r2SCAN+rVV10 predicts that Fr2SiTe4 (C2/m, #12) has a formation enthalpy of -0.72 eV/atom.
r2SCAN+rVV10 shifted to the HSE06 gap gives Na2Pb(OH)6 (R-3, #148) a long-wavelength refractive index of 1.69, an electronic part of the relative permittivity (εel) of 2.86, an index of refraction n for 589 nm light of 1.73, a long-wavelength Δn of 0.048, a Δn at 589 nm of 0.066 and an Abbe coefficient of 28.
DFT-r2SCAN gives CrP2O8 (C2/c) a Curie point temperature of 62 K, a mean-field critical temperature of 121 K, a paramagnetic Curie–Weiss temperature of 121 K, an energy width of the spin-wave spectrum of 59 meV, a spin-wave stiffness constant D of 66 meV Å² and an exchange stiffness constant of 0.37 pJ/m.
mTASK gives SmSF (P4/nmm, #129) (at 8 GPa) a net spin moment of 1.67 μB/atom.
DFT-r2SCAN predicts that the 99Ru Mössbauer spectrum of Ru2HfAl (P4/mmm) has an isomer shift at Ru nuclei with respect to a metallic Ru absorber of -0.29 mm/s, a Ru quadrupole interaction eQV_zz of -0.17 mm/s, an electric field gradient (EFG) Vzz at ruthenium nuclei of -2.14 ×10²¹ V/m² and an EFG asymmetry parameter η at the Ru site of 0.00.
DFT-HSE06 predicts that Ni3Fe3Cu2 (Cmmm) has a formation enthalpy of -0.04 eV/atom.
N12 predicts that BaCo2Ga5 (100) (Immm, #71) (film 10.1 angstroms in thickness) has a work function Φ of 3.56 eV.
DFT-HSE06 gives RbPbVCl6 (P312, #149) a calculated direct gap Eg^dir of 2.52 eV and a calculated band gap including spin-orbit coupling of 2.47 eV.
DFT-r2SCAN gives HfTaSn (P4/nmm) (remark: elastically unstable) a second-order elastic constant C11 of 162 GPa, a second-order elastic constant C12 of 171 GPa, a second-order elastic constant C13 of 102 GPa, a second-order elastic constant C33 of 250 GPa, a second-order elastic constant C44 of 55.2 GPa and a second-order elastic constant C66 of 146 GPa.
DFT-r2SCAN predicts that AgAlSnS4 (C2, #5) (cell parameters taken from AgAlGeS4) has an average electron effective mass of 0.35 m_0.
DFT-HSE06 predicts that CdZnSSe (P3m1, #156) (-0.8% isotropic strain within the (0001) plane) has a lowest q = 0 optical phonon frequency ν_opt (minus sign if imaginary) of 27.09 cm^-1.
DFT-r2SCAN predicts that CdO (Fm-3m) has an energy above the ground-state hull of 0.0 meV/atom, an E_coh per atom of 3.21 eV/atom and a density ρ of 8.18 g/cm³. When it is measured, the cohesive energy is 3.2 eV per atom (rocksalt) and the density is 8.2386 g/cm³ (rock salt, 300 K, X-ray density).
DFT-r2SCAN predicts that LiLu2RuO6 (P21/c, #14) (-1.6% uniaxial deformation along [010]) has a lowest q = 0 optical phonon frequency ν_opt (minus sign if imaginary) of 58.95 cm^-1.
r2SCAN+U gives ZnNiScO4 (C2/c, #15) (T = 300 K) a percentage ratio of third-order to harmonic forces under classical thermal sampling of 17, a four-phonon scattering as a percentage of all scattering of heat-carrying phonons of 4 and a Wigner coherence term as a percentage of total κL of 3.
PET-MAD, harmonic, on a structure that the potential relaxed and DFT didn't gives cadmium telluride (remark: without LO-TO splitting) a highest optical phonon frequency at Γ of 132 cm^-1. Measurements on it find a highest zone-centre phonon of 141 cm⁻¹ (Raman scattering).
DFT-r2SCAN predicts that CsKSn2O3 (C2, #5) has a lowest q = 0 optical phonon frequency ν_opt (minus sign if imaginary) of 49.53 cm^-1, a one-third of the trace of the high-frequency dielectric tensor of 4.228 and a mean long-wavelength refractive index of 2.056.
r2SCAN with HSE06 band edges gives N on the Mo site in layered hexagonal MgMoN2 a zero-phonon line (ZPL) for hole capture at q = -2 of 0.95 eV, a relaxation energy for hole capture in charge state -2 of 0.15 eV, a mean phonon energy of the q → q + 1 hole-capture transition with q = -2 of 77 meV, a lower-bound estimate of the Huang–Rhys parameter S for hole trapping in charge state -2 of 1.9, a classical hole capture barrier from the configuration coordinate diagram (initial charge -2) of 1.08 eV and a peak emission energy Eem for hole capture at charge -2 (if radiative) of 0.80 eV.
DFT-r2SCAN predicts that the (0001) surface of TiPtGa (P63/mmc) (ending in Ti over PtGa) has a work function Φ of 3.18 eV.
DFT-r2SCAN gives beta-Zr2N2S (T = 300 K) a median mean free path of heat carriers of 37 nm, a median velocity of the phonons responsible for heat conduction of 3.5 km s⁻¹ and a τ_median of heat-conducting phonons of 9.5 ps.
r2SCAN+rVV10 shifted to the HSE06 gap predicts that PtSeS (R-3m, #166) has a long-wavelength refractive index of 3.95, an electronic part of the relative permittivity (εel) of 15.6, an index of refraction n for 589 nm light of 4.40, a long-wavelength Δn of 0.591, a Δn at 589 nm of 0.800 and a direct-transition absorption onset at α = 1 × 10⁴ cm⁻¹ of 1.41 eV.
r2SCAN+rVV10 gives HfCoPdSn (F-43m) a largest atom-resolved magnetic moment of 1.55 μ_B, a magnetization of 0.00 T, an absolute value of the spin polarization at EF of 0.00 % and an E(lowest non-FM order) − E(FM) of -57 meV per magnetic atom.
DFT-r2SCAN gives half-Heusler zirconium nickel tin (F-43m, #216) a net spin moment of 0.00 μB/atom.
HSE06+D3 predicts that lead metastannate (R-3, #148) has a calculated direct gap Eg^dir of 4.26 eV, a density ρ of 7.70 g/cm³ and an energy above the convex hull of competing phases of 29 meV/atom. In the lab, PbSnO3 (phase not stated) shows a density of 8.1 g/cm³. In the lab, PbSnO3 (Fd-3m) shows a band gap of 2.8 eV (powder, UV-vis diffuse reflectance).
r2SCAN+rVV10 with HSE06 band edges gives hexagonal MoP(10-10) deposited on rhombohedral BaTiO3(11-20) (remark: this method failed a lab check: a barrier's change between two metals on one substrate) an n-SBH of 0.21 eV and a p-SBH of 3.45 eV.